DFT results

DFT-r2SCAN predicts that Sc$_{6}$P$_{2}$SeS$_{3}$ (space group C2/m) has a Sc 3d orbital occupancy per atom of 1.9, an occupied Sc 3d band centre relative to E$_{F}$ of -3.53 eV, a P 3p orbital occupancy per atom of 4.1, an occupied P 3p band centre relative to E$_{F}$ of -3.68 eV, a Se 4p orbital occupancy per atom of 4.8 and an occupied Se 4p band centre relative to E$_{F}$ of -4.98 eV.

DFT-r2SCAN gives Y3Mg3AgGa2 (space group P-62m) a CIE L* of 82, a colour parameter a* of -7, a CIE b* of 4 and a C*$_{ab}$ of 8.

r²SCAN+rVV10 with HSE06 band edges gives a NiAs (10$\bar{1}$1) contact on TlErS$_{2}$ (0001) (remark: this method failed a lab check: a barrier's change between two metals on one substrate; 4f levels left out) an electron injection barrier of 1.49 eV and a hole injection barrier of 0.32 eV.

r²SCAN+rVV10 predicts that the V$_{2}$AlC (0001)/Ar (100) interface (remark: this method failed a lab check: work of separation) has a work of separation of 0.12 J m-2.

r²SCAN+rVV10 predicts that ZnBeTe$_{2}$ (101) (space group I$\bar{4}$2d) (half a plane of Te termination above Zn) has an outward displacement of the outermost Te atoms relative to the slab centre of 0.13 Å.

SOGGA gives a (110) film of Rb$_{2}$MnCu$_{2}$Te$_{4}$ (about 8 Å thick (on the ordered crystal's own axes), with S for the outermost Te) a largest local magnetic moment (spin contribution) of 3.021 μB.

r²SCAN+U+rVV10 gives orthorhombic AgBr5MnTl2 (space group Cmc21, No. 36) a heat of formation of -0.93 eV per atom.

r²SCAN+U predicts that Sr$_{2}$Fe$_{2}$OSe$_{2}$F$_{2}$ (space group I4/mmm) has a magnetic moment per atom of 0.00 μB/atom.

HSE06 + SOC predicts that electrons in LiNb$_{3}$O$_{8}$ (space group Cmcm) has a maximum power factor divided by relaxation time at room temperature of 8.7 ×10¹⁰ W/(m K² s), a maximum power factor divided by relaxation time at 600 K of 20 ×10¹⁰ W/(m K² s) and a maximum power factor divided by relaxation time at 900 K of 29 ×10¹⁰ W/(m K² s).

DFT-r2SCAN predicts that Rb$_{2}$Al$_{2}$O(AsO$_{4}$)$_{2}$ (space group P$\bar{1}$) has an electron DOS effective mass of 0.49 mₑ, an electron effective density of states (Nc) at room temperature of 8.7e+18 cm^-3, a gap to the next-higher conduction band of 1.88 eV, a m$_{h}$* of 8.3 mₑ, a m*$_{DOS}$,h of 9.9 mₑ and an effective density of states for holes at room temperature of 7.9e+20 cm^-3.

DFT-r2SCAN predicts that MnZn$_{5}$ (space group Cm) has a plasma frequency of 4.13 eV, a Fermi-surface rms average of v$_{F}$ of 5.11 ×10⁵ m/s, a figure of merit ρ$_{0λ}$ of 16.1 ×10⁻¹⁶ Ω m², a lowest Drude plasma frequency of 3.67 eV, a maximum plasma frequency of 4.59 eV and a ρ$_{0λ}$ along the best axis of 13.1 ×10⁻¹⁶ Ω m².

DFT-r2SCAN predicts that Co$_{8}$Zn (space group I4/mmm) has a mean atomic volume of 11.1 Å3/atom.

DFT-r2SCAN gives BaCuAl$_{3}$ (space group I4mm) a density of states within about 0.2 eV of the Fermi energy of 0.420 states/eV per atom, a direction-averaged ω$_{p}$ of 5.044 eV, a Drude plasma frequency for light polarized in the basal plane of 5.391 eV, a c-axis Drude plasma frequency of 4.263 eV, a bulk resistivity × MFP, directional mean of 13.90 10⁻¹⁶ Ω m² and a bulk resistivity × MFP, basal plane of 11.87 10⁻¹⁶ Ω m².

r²SCAN+rVV10 gives the Li$_{2}$S (110)/BiGaO$_{3}$ (001) interface a work of separation of 1.05 J m-2, a shortest film–substrate distance of 1.88 Å and an interface dipole (ID) of -0.583 eV.

DFT-r2SCAN predicts that Pb2SeTe (space group Pmmn) has a computed E$_{g}$ of 0.38 eV. Experimentally, PbSe0.5Te0.5 (alloy, Fm-3m) has a band gap of 0.3 eV (300 K, optical gap).

DFT-r2SCAN predicts that $\mathrm{Va_{Al}}^{0}$ in ScAlN$_{2}$ (space group Pmc2$_{1}$) (32-atom cell, from the pure elements) (remark: doubtful: it includes the strain energy of another functional's geometry) has an energy of formation of 7.10 eV.

DFT-r2SCAN predicts that MoPt$_{2}$GeSi$_{2}$ (space group Pmc2$_{1}$) (remark: metallic, and in good metals electrons carry most of the heat) has a K/G of 2.04, a longitudinal speed of sound of 5.36 km/s, a S-wave velocity V$_{S}$ of 2.92 km/s, a mean acoustic wave velocity of 3.26 km/s, a Debye temperature of 392 K and a minimum lattice thermal conductivity κ$_{min}$ of 1.0 W/(m K).

DFT-r2SCAN gives Y$_{2}$Fe$_{17}$C$_{2}$ (space group C2/m) a mean atomic volume of 12.8 Å3/atom.

r²SCAN+rVV10 predicts that ScSn2Bi3 (space group R3m) has a magnetic moment per atom of 0.00 μB/atom.

DFT-r2SCAN predicts that ZrSnGe$_{2}$O$_{7}$ (space group C2) has a NN Ge–O separation of 1.75 Å, a NN Zr–O separation of 2.05 Å and a NN Sn–O separation of 2.23 Å.

r²SCAN+rVV10 predicts that the Na (110)/Pt$_{3}$Si (110) interface has a work of separation of 1.81 J m-2, a shortest film–substrate distance of 2.78 Å and a contact potential difference Φ(film) − Φ(substrate) of -2.62 eV.

RPBE gives Co$_{3}$NiAlSi$_{3}$ (10$\bar{1}$1) (space group R3) a RPBE-calculated oxygen adsorption energy ΔE_O* of -0.41 eV, a CO adsorption energy (RPBE) of -1.99 eV and a ΔE(*O) − ΔE(*CO) (GGA-RPBE) of 1.58 eV.

DFT-r2SCAN gives Bi2TiO5 (space group Pnma) an average electron effective mass of 1.30 mₑ.

r²SCAN+U predicts that FeGdO3 perovskite has a u$_{rms}$(O) along a at 298 K of 0.075 Å, a b-axis RMS displacement of O at 298 K of 0.078 Å and an O c-axis RMS displacement at 298 K of 0.076 Å.

DFT-HSE06 gives ZnC$_{2}$O$_{4}$ (011) (space group P2$_{1}$/c) (O termination above O and C, from the bulk band edges) a surface ionisation energy of 8.87 eV.

r²SCAN+rVV10 predicts that NaLuCl$_{4}$ (space group Pbcn) has an average vibrational frequency of the sodium atoms of 151 1/cm, an average vibrational frequency of the lutetium atoms of 105 1/cm and an average vibrational frequency of the chlorine atoms of 165 1/cm.

r²SCAN with HSE06 band edges predicts that $\mathrm{Co_{i}}$ in ZrO$_{2}$ (space group Pca2$_{1}$) (in the growth that favours it most) (remark: further charges may be stable) has a formation energy with the Fermi level at midgap of 2.62 eV.

r²SCAN+rVV10 predicts that Cs$_{2}$Ag$_{2}$TiSe$_{4}$ (space group C222) has a NN Ti–Se separation of 2.42 Å, a NN Ag–Se separation of 2.64 Å and a NN Cs–Se separation of 3.60 Å.

r²SCAN+rVV10 predicts that AuGaSe$_{2}$ (space group I$\bar{4}$2m) has a phonon free energy at 50 K of 24 meV/atom, a phonon free energy at 100 K of 17 meV/atom, a phonon free energy at 200 K of -9 meV/atom, a phonon free energy at 298 K of -46 meV/atom, a phonon free energy at 600 K of -204 meV/atom and a phonon free energy at 1000 K of -474 meV/atom.

Boltzmann equation in r²SCAN+U gives wolframite-type WMnO4 (remark: without scattering by spins) a r2SCAN+U Boltzmann-transport phonon thermal conductivity anisotropy factor (highest/lowest direction) at room temperature of 2.13, a smallest principal value of the lattice thermal conductivity tensor at room temperature from the Boltzmann transport equation with r²SCAN+U of 3.61 W/(m K) and an average κ$_{lat}$ (r2SCAN+U, 300 K) of 5.40 W/(m K).

r²SCAN+rVV10 gives Pm-3m VIr3(111) on P4/ncc Sr3SiO5(110) a shortest film–substrate distance of 1.72 Å and an interface dipole (ID) of 2.79 eV.

r²SCAN+DMFT at 600 K with a fixed double counting gives MnRu$_{2}$Al$_{3}$ (space group P$\bar{3}$m1) (double counting: fixed, bands: r2scan, kelvin: 600) a percentage of magnetic-ion-derived states at the poorer edge of the DMFT gap E$_{g}$, reported as 0 if E$_{g}$ is zero or set by a wide band of 0.00 %.